Calculations on Ba3W2O9 (space group R-3c) with hybrid DFT (HSE06) yield a computed band-gap energy of 5.03 eV.
With HISS, we obtain for Cs2HgBr (space group Cmcm) a computed band-gap energy of 0.00 eV.
Calculations on Ti3GaC (space group Cmcm) (-2.4% uniaxial strain along [001]) with DFT (PBEsol) yield a computed band-gap energy of 0.00 eV.
Calculations on Ba2MoO4 (space group Immm) with hybrid DFT (HSE06) yield a computed band-gap energy of 0.00 eV.
Calculations on SeOF2 (space group Pca21) with hybrid DFT (HSE06) yield a computed band-gap energy of 5.50 eV.
Calculations on kieserite-type FeSO4·H2O with vdW-DF-cx yield a computed band-gap energy of 0.38 eV.
Calculations on double perovskite NaBa2IO6 with hybrid DFT (HSE06) yield a computed band-gap energy of 4.39 eV.
With TPSSh, we obtain for NaAgCd2In2S6 (space group Pm) ((1,1) superlattice) a computed band-gap energy of 1.26 eV.
With GW (G₀W₀@r2SCAN), we obtain for CaPo (space group Fm-3m) a computed band-gap energy of 2.87 eV.
Calculations on muriate of potash (KCl) (using the TlCl cell parameters) with PBE0 yield a computed band-gap energy of 7.19 eV. In the lab, unstrained KCl (Fm-3m) shows a band gap of 8.5 eV.
Calculations on stannite Cu2MnSnS4 (space group I-42m) (+1.5% biaxial strain in the (110) plane) with DFT (r2SCAN) yield a computed band-gap energy of 0.16 eV. When unstrained Cu2MnSnS4 (stannite, I-42m) is measured, the band gap is 1.59 eV (direct).
Calculations on CsTaTeO6 (space group P312) with DFT (PBEsol) yield a computed band-gap energy of 2.10 eV.